First-principles data

C<sub>10</sub>H<sub>18</sub>N<sub>2</sub>O<sub>6</sub>Zn<sub>2</sub> (P2<sub>1</sub>/c, no. 14); r2SCAN+rVV10; monolayer thickness excluding van der Waals radii 7.95 Å; interlayer d-spacing of the bulk 7.21 Å; shortest interatomic distance between layers 1.70 Å
HfTa<sub>4</sub>Nb<sub>5</sub> (P4/mmm, no. 123); r²SCAN; heat of formation 0.0 eV per atom
LaZnSi (P6<sub>3</sub>/mmc, no. 194), In atom occupying a Si lattice site (In<sub>Si</sub>), 1 out of 12; DFT-LDA; electronic DOS in a window of about ±0.4 eV centered on the Fermi energy 0.635 states/eV per atom
Mg<sub>2</sub>ZnNiO<sub>4</sub> (P2/m, no. 10); r2SCAN+U; T<sub>CW</sub> 0.35 K
TiNiRuZn (Pmmm, no. 47); r²SCAN; n(Ti 3d) per atom summed over filled states 2.9; Ti 3d-band center vs. E<sub>F</sub> (occupied states) -2.75 eV; n(Ni 3d) per atom summed over filled states 8.9; Ni 3d-band center vs. E<sub>F</sub> (occupied states) -2.16 eV; n(Ru 4d) per atom summed over filled states 7.6; Ru 4d-band center vs. E<sub>F</sub> (occupied states) -2.75 eV
CsCl-type NdCd; r²SCAN; total moment (4f moments not included) 0.51 μB per formula unit; magnetization μ₀M without 4f moments 0.11 T; degree of spin polarisation at the Fermi energy in per cent (4f moments omitted) 35
K<sub>3</sub>BiCl<sub>6</sub> (P2<sub>1</sub>/c, no. 14); r2SCAN+rVV10; E_above_hull 21 meV/atom; crystal binding energy relative to isolated atoms 3.22 eV per atom; ρ 2.92 g cm⁻³; heat of formation with spin-orbit effects included -1.860 eV per atom
Zn<sub>2</sub>GeO<sub>4</sub> (Cmmm, no. 65), at the lattice parameters of Zn<sub>2</sub>SnO<sub>4</sub>; r²SCAN (remark: doubtful: two programs disagree under PBEsol; without LO-TO splitting); maximum zone-center phonon frequency (no LO-TO splitting) 642 cm-1; vs experiment: unstrained Zn2GeO4 (R-3): highest zone-centre phonon = 802 cm⁻¹ (micro-Raman)
SiSe<sub>2</sub>F<sub>5</sub> (C2/m, no. 12); rVV10; min. optical phonon freq. at Γ (imag. as negative) 50.08 cm-1
K2VSeS2 (P-1); r2SCAN+rVV10; effective electron mass at 22° to the [1−1−1] direction 1.4 m₀; effective electron mass at 19° to the b* axis 3.1 m₀; electron effective mass in a direction tilted 16 degrees from the a axis 5.3 m₀
Cu<sub>2</sub>CdIn<sub>2</sub>Se<sub>5</sub> (Cm, no. 8); r2SCAN with spin–orbit coupling (remark: The undoped crystal's own electrons and holes change the coefficient by 10 μV/K or more up to 10¹⁹ per cm³ at 300 K, up to 10²⁰ at 600 K and up to 10²⁰ at 900 K, and the second set's often at heavier doping and lower temperature too. Those values, of which some even have their sign reversed, hang on the gap, and on giving electrons and holes the same relaxation time. r2SCAN can close a real gap. HSE06 gives these bands a gap of 0.58 eV); intrinsic thermopower along the third most conductive direction at 300 K -107 μV K⁻¹; intrinsic thermopower along the third most conductive direction at 600 K -117 μV K⁻¹; intrinsic thermopower along the third most conductive direction at 900 K -118 μV K⁻¹
Ba2BN2F (Pnma), Nd on Ba's site, site 4c at 0.03 0.25 0.17, in the growth that favours it most; r2SCAN with HSE06 band edges; formation energy for E<sub>F</sub> in the middle of the band gap -0.42 eV
YZnSn (P6<sub>3</sub>/mmc, no. 194); r2SCAN+rVV10, from the Fermi surface; average plasma frequency 4.41 eV
CsNa<sub>2</sub>CuBr<sub>4</sub> (Cmcm, no. 63); r2SCAN+rVV10; electron band mass 0.35 m₀
Ag2Sn3Te4 (C2/m); r2SCAN+rVV10; principal component of the electric field gradient at the silver site 3.31 ×10²¹ V/m²; EFG asymmetry parameter η at the Ag site 0.55
LaAgF<sub>4</sub> (P4/mmm, no. 123), p-type carriers; HSE06 with spin–orbit coupling (remark: The holes are so heavy that they may hop rather than move in bands, which the calculation assumes); Seebeck coefficient at 900 K and a carrier concentration of 1e+18 cm⁻³ 883 μV K⁻¹; Seebeck coefficient at 900 K and a carrier concentration of 1e+19 cm⁻³ 684 μV K⁻¹; Seebeck coefficient at 900 K and a carrier concentration of 1e+20 cm⁻³ 486 μV K⁻¹; Seebeck coefficient at 900 K and a carrier concentration of 1e+21 cm⁻³ 286 μV K⁻¹